Calculated properties

compound & symmetry & system & theory & remark & result & observed \\
\hline
Cd$_2$HgTe$_3$ & Cmc2$_1$, orthorhombic & - & r2SCAN+rVV10 & - & mean on site force constant (Hg) 62 N/m; mean on site force constant (Cd) 76 N/m; mean on site force constant (Te) 104 N/m & - \\
Ga$_4$Mg$_4$Sr & P4$_2$/nmc, tetragonal & - & r2SCAN & - & quadrupole coupling size (Mg) 3.15 MHz; highest NQR line (Mg) 0.932 MHz; field gradient Vzz (Ga) -6.75 ×10²¹ V/m²; field gradient's asymmetry (Ga) 0.80; quadrupole coupling size (Ga) 27.9 MHz; highest NQR line (Ga) 15.4 MHz & - \\
AgCu$_3$F$_{12}$K$_4$ & I4/mmm, tetragonal & - & r2SCAN+U & - & field gradient Vzz (K) 0.79 ×10²¹ V/m²; field gradient's asymmetry (K) 0.26; quadrupole coupling size (K) 1.15 MHz; highest NQR line (K) 0.582 MHz; field gradient Vzz (Ag) 13.4 ×10²¹ V/m²; field gradient's asymmetry (Ag) 0.00 & - \\
Li4Be3(PO4)3Br & P-43n & - & r2SCAN & - & strongest Raman line 1008 cm-1; strongest Raman line percent of area 49; strongest Raman line efficiency 31 ×10⁻⁹ per cm per sr; total Raman efficiency 63 ×10⁻⁹ per cm per sr; mean electronic permittivity 2.47 & - \\
Ba$_2$NiO$_6$Te & Fm$\bar{3}$m, cubic & - & r2SCAN+U & - & bulk modulus 135 GPa & Ba2NiO6Te (12-layer polytype, R-3m): bulk modulus 102 GPa (powder, synchrotron XRD in diamond anvil cell) \\
GeNiZr(100) slab & P4/nmm, tetragonal & 13.3 Å film & r2SCAN+rVV10 & - & surface energy 2.43 J/m² & - \\
beta-Ga$_2$Se$_3$ & Cc, monoclinic & - & PBEsol, with HSE06's band energies & - & ambipolar mobility 90 cm²/(V s) & - \\
MgMnO3 & Pnma & - & r2SCAN+U shifted to the HSE06 gap & - & calculated onset above band gap 0.30 eV; onset of direct absorption at 10 per μm 2.98 eV; direct absorption at 589 nm 0.00 per μm; efficiency of an ideal solar cell 0.5 μm thick by direct absorption 6.6 % & - \\
K$_4$Sn$_9$ & P2$_1$/c, monoclinic & - & r2SCAN & - & energy above hull 0.0 meV/atom; cohesive energy 2.77 eV/atom; density 4.04 g/cm³; formation energy with spin-orbit coupling -0.256 eV/atom & - \\
Ba$_2$MgNbO$_6$ & Fm$\bar{3}$m, cubic & - & r2SCAN & - & states at the Fermi level 0.46 per eV per atom & - \\
BrCs$_2$O$_2$ & C2/m, monoclinic & - & r2SCAN+rVV10 & - & hole mass (along b) 5.5 m_e; hole mass (at 2° from a) 19 m_e & - \\
SnO & Pmn21 & interstitial Cu, in the growth that favours it most & r2SCAN+rVV10 with HSE06 band edges & further charges may be stable & formation energy with Fermi level at valence band top (charge 0) 1.90 eV & - \\
Ba$_2$GaGePt$_6$ & R$\bar{3}$m, rhombohedral & - & r2SCAN & - & mean Bader charge (Ba) 1.38 e; mean Bader charge (Pt) -0.66 e; mean Bader charge (Ga) 0.68 e; mean Bader charge (Ge) 0.51 e & - \\
AuCaPt$_2$Y$_2$ & I4mm, tetragonal & - & PBEsol & - & volume 21.3 Å³ per atom & - \\
TeV$_2$ & P4/nmm, tetragonal & - & r2SCAN+rVV10 & - & net magnetic moment 0.00 μB per atom & - \\
GaGeV$_2$ & P6$_3$/mmc, hexagonal & - & r2SCAN & doubtful & density of states within about 0.2 eV of the Fermi level 0.836 states/eV per atom & - \\